Measured properties

Na2SrV2CoO8 (P21/c, 56 atoms per cell, 293 K, diffraction) was studied experimentally, and its unit cell volume equals 720.7 Å³. Ti3InN (Pm-3m, Z = 1, powder) was studied experimentally, and its unit cell volume equals 73.56 Å³. As measured, MoS2 (R3m, hexagonal axes, Z = 3, diffraction) is found to have a unit cell volume of 158.5 Å³. As measured, Rb4P3Pd3S12 (Pm-3n, 44 atoms per cell, diffraction) is found to have a unit cell volume of 1730 Å³. BeTe (sphalerite, F-43m, 8 atoms per cell, 298 K) was studied experimentally, and its unit cell volume equals 178.1 Å³. As measured, K2CuCl4(H2O)2 (tetragonal (H4_1), P42/mnm, 26 atoms per cell) is found to have a unit cell volume of 439.4 Å³. As measured, Er2Pd2Pb (P4/mbm, Z = 2, diffraction) is found to have a unit cell volume of 215.2 Å³. As measured, CH3O2N4 (C2/m, 40 atoms per cell, 296 K, diffraction) is found to have a unit cell volume of 387.3 Å³. As measured, ErVO3 (Pnma, 20 atoms per cell) is found to have a unit cell volume of 222.6 Å³. As measured, PaIr3 (Pm-3m, 4 atoms per cell, diffraction) is found to have a unit cell volume of 66.28 Å³. SrCuSF (P4/nmm, Z = 2, diffraction) was studied experimentally, and its unit cell volume equals 135.5 Å³. As measured, MgPb2WO6 (Pnma, Z = 4, diffraction) is found to have a unit cell volume of 515.9 Å³. As measured, SrNi12B6 (R-3m, hexagonal axes, 57 atoms per cell) is found to have a unit cell volume of 593.8 Å³. As measured, NdSb (NaCl type, Fm-3m, Z = 4) is found to have a unit cell volume of 252.7 Å³. As measured, PbF2 (Fm-3m, 12 atoms per cell, diffraction) is found to have a unit cell volume of 216.2 Å³. Cs2NaUCl6 (Fm-3m, Z = 4) was studied experimentally, and its unit cell volume equals 1308 Å³. ZrFe4Si2 (tetragonal ZrFe4Si2-type, P42/mnm, Z = 2, powder x-ray diffraction) was studied experimentally, and its unit cell volume equals 183.6 Å³. As measured, YRh2 (Fd-3m, 24 atoms per cell, diffraction) is found to have a unit cell volume of 419.9 Å³. Ca4Be2Al2Si9H2O28 (Cmcm, Z = 4, diffraction) was studied experimentally, and its unit cell volume equals 2251 Å³. Sr2B5ClO9 (Pnn2, 68 atoms per cell, diffraction) was studied experimentally, and its unit cell volume equals 837.3 Å³. ScRh3Si7 (R-3c, hexagonal axes, 66 atoms per cell, X-ray diffraction) was studied experimentally, and its unit cell volume equals 960.7 Å³. BaTiCu4P4O17 (P4212, 54 atoms per cell, 294 K, diffraction) was studied experimentally, and its unit cell volume equals 656.6 Å³. As measured, Cs2NaEuBr6 (elpasolite (cubic K2NaAlF6 type), Fm-3m, 40 atoms per cell, powder X-ray diffraction) is found to have a unit cell volume of 1473 Å³. As measured, H11PbC6N2Cl3 (P212121, Z = 4, 293 K, diffraction) is found to have a unit cell volume of 1108 Å³. BaFe12O19 (M-type hexagonal ferrite, P63/mmc, Z = 2) was studied experimentally, and its unit cell volume equals 696.2 Å³. TbMo6S8 (rhombohedral, R-3, Z = 3, hexagonal axes) was studied experimentally, and its unit cell volume equals 808.6 Å³. As measured, NaSnN (P63mc, Z = 2, 220 K, diffraction) is found to have a unit cell volume of 104.6 Å³. As measured, HfPd2In (Fm-3m, Z = 4, polycrystal, powder X-ray diffraction) is found to have a unit cell volume of 279 Å³. As measured, C9H5BrO2 (P21, Z = 2, 193 K, diffraction) is found to have a unit cell volume of 384.5 Å³. As measured, SrWO4 (scheelite, I41/a, 24 atoms per cell) is found to have a unit cell volume of 349 Å³. Ag2SO3 (P21/c, Z = 4, diffraction) was studied experimentally, and its unit cell volume equals 352.6 Å³. LaFeAsO (tetragonal ZrCuSiAs type, P4/nmm, 8 atoms per cell, powder, 300 K, diffraction) was studied experimentally, and its unit cell volume equals 142.3 Å³.